Computed values

When fluorite-type uranium dinitride is calculated with r²SCAN, the calculated band gap is 0.85 eV.
We ran r2SCAN+U on FeNiLiO3 (Pm, monoclinic) and found that its formation energy is -1.68 eV/atom.
When TiMn2NiLi2O8 (C2/m, monoclinic) is calculated with r2SCAN+U, the density is 4.24 g/cm³.
We ran r²SCAN on BaPtGe2P (I4mm) and found that its density is 8.12 g/cm³, its cohesive energy is 4.49 eV/atom and its states at Fermi level is 0.22 per eV per atom.
When BiSnNa2 (P4/mmm, tetragonal) is calculated with r2SCAN+rVV10, the least plasma energy over polarisations is 1.89 eV, the share of sunlight that a flat surface absorbs is 22 %, the plasmonic quality −ε1/ε2 at 633 nm is 7.90, the reflectance at 633 nm is 69 % and the contrast of the reflectance between polarisations at 633 nm is 82 points.
When NiFeP (Pnma, orthorhombic) is calculated with r²SCAN, the volume is 11.1 Å³/atom.
We ran HSE06 on tetragonal sodium tetrathioantimonate (P-421c, tetragonal) and found that its volume is 23.7 Å³/atom. In experiments on Na3SbS4 (P-421c), the volume is 23.39 Å³/atom (diffraction).
We ran r2SCAN+rVV10 on C28P10OCl6 (P3, trigonal) and found that its formation energy is -0.20 eV/atom.
We ran HSE06 on manganese(II) carbodiimide (MnCN2) (Fdd2, orthorhombic) and found that its calculated least direct gap is 4.50 eV.
We ran r²SCAN on CuCdO2 (C2) and found that its bulk modulus is 69 GPa.
When the (11-20) facet of IrRu (P-6m2, hexagonal) (t_film = 6.8 Å) is calculated with MACE-MPA-0 (machine-learned potential), the surface energy is 3.12 J/m2.
We ran r2SCAN+rVV10 on KMnSb (P4/nmm) and found that its electron effective mass is 1.35 m_e.
We ran PBE on lanthanum nickel borocarbide (LaNi2B2C) (I4/mmm, tetragonal) and found that its formation energy is -0.44 eV/atom.
We ran r2SCAN+rVV10 on Zn2Cd2RbSb3 (P4mm, tetragonal) and found that its formation energy is -0.21 eV/atom.
When Li7Cu4Si4 (P-43m) is calculated with r²SCAN, the ratio of the second-greatest to the greatest of the three principal plasma energies is 1.
We ran PBE+SOC on galena (lead monosulfide) (Fm-3m, cubic) (under biaxial strain of +3% in the (001) plane) and found that its calculated smallest direct gap is 0.349 eV. Measurements on unstrained PbS (rocksalt, Fm-3m) find a smallest direct gap of 0.41 eV (300 K, direct).